Calculated properties

Within SevenNet-0 (machine-learned potential), Au4 Cu2 Ni1 (I4/mmm) is found to have an average volume per atom of 16.5 Å³/atom. Hf2InC (R3m) was studied in hybrid DFT (HSE06), where its average volume per atom equals 17.7 Å³/atom. Ti3Ni2Si3 (Cmcm) was studied in DFT (r2SCAN), where its average volume per atom equals 13.5 Å³/atom. Within DFT (r2SCAN), Mn1 Pd1 Pt1 (Pm) is found to have an average volume per atom of 14.8 Å³/atom. As1 Ca2 Na1 O1 (P4/mmm) was studied in DFT (PBEsol), where its average volume per atom equals 19.1 Å³/atom. Within DFT (r2SCAN), FeV3P4 (Pm) (remark: doubtful) is found to have an average volume per atom of 13.1 Å³/atom. Within DFT (r2SCAN), a configurationally random alloy of Fe0.75Pb0.25Pt3 (Pm-3m) is found to have an average volume per atom of 15.3 Å³/atom. scheelite hafnium germanate (uniaxial strain ε = +1.2% along [100]) was studied in PET-OMat-S (machine-learned potential), where its average volume per atom equals 10.6 Å³/atom. When unstrained HfGeO4 (I41/a) is measured, the volume is 10.34 Å³/atom (diffraction). β-zinc pyrovanadate (C2/m) was studied in r²SCAN+U, where its average volume per atom equals 12.1 Å³/atom. Experiment gives it a volume of 12.71 Å³/atom (diffraction). Within DFT (r2SCAN), TiFe (Pm-3m) is found to have an average volume per atom of 12.7 Å³/atom. Experimentally, it has a volume of 13.18 Å³/atom (diffraction). Within hybrid DFT (HSE06), Ga1 Ru1 Sc1 (Cmcm) is found to have an average volume per atom of 16.7 Å³/atom. BSi2As (I-42d) (+1.5% biaxial strain in the (001) plane) was studied in hybrid DFT (HSE06), where its average volume per atom equals 16.4 Å³/atom. Within DFT (r2SCAN), magnesium niobate (C2/m) is found to have an average volume per atom of 12.4 Å³/atom. Measurements on MgNb2O6 (Pbcn) find a volume of 11.31 Å³/atom (diffraction). Within DFT (r2SCAN), Ba3Tb2P4S16 (Pbcn) is found to have an average volume per atom of 25.4 Å³/atom. As measured, it has a volume of 24.74 Å³/atom (293 K, diffraction). Au4 Sc4 Se1 Te7 (R3m) was studied in DFT (PBEsol), where its average volume per atom equals 26.2 Å³/atom. Within DFT (r2SCAN), Mg2PdO4 (Imma) is found to have an average volume per atom of 10.9 Å³/atom. ScIr2In (P4/mmm) was studied in DFT (r2SCAN), where its average volume per atom equals 16.5 Å³/atom. Within DFT (r2SCAN), LiY3S4 (Pm-3m) is found to have an average volume per atom of 20.7 Å³/atom. Within r²SCAN+rVV10, Au3 Pd2 Y3 (P4/mmm) is found to have an average volume per atom of 20.3 Å³/atom. As2 S1 Se2 (C2/m) (at 1 GPa) was studied in r²SCAN+D3(BJ), where its average volume per atom equals 22.6 Å³/atom. Within GFN1-xTB (tight binding), MoSi3C4 (Pmm2) (Pmm2 order) is found to have an average volume per atom of 12.0 Å³/atom. Ag5 Ba1 La4 (P4/mmm) was studied in revTPSS, where its average volume per atom equals 27.9 Å³/atom. Within DFT (LDA), Ga6 Nb1 Ti1 (P4/mmm) is found to have an average volume per atom of 14.9 Å³/atom. Within hybrid DFT (HSE06), CeAgGe (P63mc) is found to have an average volume per atom of 23.4 Å³/atom. When it is measured, the volume is 22.98 Å³/atom (diffraction).